Simulation summary

Calculations on monoclinic HfTi3Mo2C4N2 (C2) with DFT-PBEsol yield a density of states within about 0.4 eV of the Fermi energy of 0.373 states/eV per atom and an ω_max(Γ) of the simulation cell of 709.3 1/cm.
With AM05, we obtain for L12 CrPt3 (Pm-3m) a density of states within about 0.4 eV of the Fermi energy of 1.144 states/eV per atom, an electron spin polarization in an energy window around EF of 58.59 % and a largest atomic spin magnetic moment of 2.665 μB. Experiment gives it an ordered moment of 2.88 μB (for Cr, polarized neutron diffraction).
With optB88-vdW, we obtain for Ta2Sn2S7Se (P3m1) a density of states within about 0.4 eV of the Fermi energy of 0.321 states/eV per atom.
With HSE12, we obtain for Pb_{Al} in tetragonal Ir3RhAl4 (I4/mmm) (on 1 of 16 sublattice sites) a density of states within about 0.4 eV of the Fermi energy of 0.179 states/eV per atom.
With r2SCAN+rVV10, we obtain for Ni_{Fe} (9-fold site) in orthorhombic HfFe5B2 (Immm) (on 1 of 15 sublattice sites) a density of states within about 0.4 eV of the Fermi energy of 0.457 states/eV per atom, an electron spin polarization in an energy window around EF of -17.40 %, a total spin magnetic moment of the cell of 30.43 μB and a largest atomic spin magnetic moment of 2.441 μB.
With r2SCAN+SOC, we obtain for Ba2Zn4In3Sn (P-4m2) a density of states within about 0.4 eV of the Fermi energy of 0.390 states/eV per atom.
Calculations on orthorhombic BaAuGa (Pnma) with mBEEF yield a density of states within about 0.4 eV of the Fermi energy of 0.481 states/eV per atom.
Calculations on Vac_{B}^{0} (site 1 of 2) in hexagonal ScV3B8 (P6/mmm) (48-atom simulation cell) with DFT-HSE06 yield a density of states within about 0.4 eV of the Fermi energy of 0.244 states/eV per atom.
With DFT-r2SCAN, we obtain for hexagonal Co6HfGe4 (P-6m2) a density of states within about 0.4 eV of the Fermi energy of 0.703 states/eV per atom, a Hill shear modulus of 89.25 GPa, a Hill Young's modulus EH of 233.9 GPa, a single-crystal elastic constant C11 of 309.7 GPa, a single-crystal elastic constant C12 of 143.9 GPa and a single-crystal elastic constant C13 of 158.8 GPa.
Calculations on spinel MnFe2O4 with SCAN+rVV10 yield a density of states within about 0.4 eV of the Fermi energy of 0.443 states/eV per atom, an electron spin polarization in an energy window around EF of 28.64 % and a largest atomic spin magnetic moment of 4.478 μB. Experiment gives MnFe2O4 (Fd-3m) an ordered moment of 4.6 μB (spinel, powder, for Mn, 4.2 K, mean over tetrahedral A site, about 81% Mn, rest Fe, neutron diffraction).
With DFT (LDA), we obtain for V_{Zn}^{0} (next to 2 Ag and 10 Zn) in hexagonal AgZn5 (P-62m) (36-atom simulation cell) a density of states within about 0.4 eV of the Fermi energy of 0.202 states/eV per atom.
Calculations on tetragonal ScZrTi2Sb2 (I4mm) with DFT-r2SCAN yield a density of states within about 0.4 eV of the Fermi energy of 0.810 states/eV per atom and an ω_max(Γ) of the simulation cell of 289.2 1/cm.